{"formula": "BaTiS4", "sg": "C2/c", "xc": "PET-MAD-S 1.6+D3(BJ) (machine-learned potential)", "average volume per atom [Å3/atom]": 27.3}
{"formula": "tetragonal La₂ZrO₂", "sg": "I4/mmm", "xc": "PBEsol", "average volume per atom [Å3/atom]": 24.1}
{"formula": "orthorhombic Cu₃VSe₂Te₂", "sg": "Cmm2", "case": "ordered Cmm2 structure", "xc": "r2SCAN", "average volume per atom [Å3/atom]": 23.7}
{"formula": "monoclinic Fe₂As₂O₇", "sg": "C2/m", "xc": "PBE+U", "average volume per atom [Å3/atom]": 12.8}
{"formula": "monoclinic CeIn₂PuSe₄", "sg": "P2/m", "xc": "r2SCAN+rVV10", "average volume per atom [Å3/atom]": 29.9}
{"formula": "MgCdZnO3", "sg": "P-3m1", "xc": "r2SCAN", "average volume per atom [Å3/atom]": 10.7}
{"formula": "Ni2SnP", "sg": "Pnma", "xc": "r2SCAN", "average volume per atom [Å3/atom]": 14.5}
{"formula": "NaCl-type GaTe", "case": "uniaxial [111] strain of -3%", "xc": "HISS+SOC", "average volume per atom [Å3/atom]": 24.9, "measured": "unstrained GaTe (C2/m): volume 29.94 Å³/atom (diffraction)"}